{"compound": "AlB2-type CrB2", "system": "+0.5% strain applied along the [0001] axis", "method": "LAK", "DOS within ~0.4 eV of E_F [states/eV per atom]": 0.442, "maximum local spin moment [μB]": 2.247, "measured": "unstrained CrB2 (hexagonal C32 (AlB2-type), P6/mmm): ordered moment 0.5 μB (single crystal, for Cr, neutron scattering)"}
{"compound": "CdZnFe2Ti8", "space_group": "#139", "system": "+1.5% strain along the [001] axis, no transverse cell relaxation", "method": "PBEsol", "DOS within ~0.4 eV of E_F [states/eV per atom]": 0.827, "E(ε) − E(0) [meV atom⁻¹]": 1.869, "stress along the uniaxial loading direction (positive for tension) [GPa]": 2.428}
{"compound": "In3GaSb4", "space_group": "C2", "method": "r²SCAN", "DOS within ~0.4 eV of E_F [states/eV per atom]": 0.400}
{"compound": "Ga3Mg6SiGe2", "space_group": "#5", "method": "WC", "DOS within ~0.4 eV of E_F [states/eV per atom]": 0.230}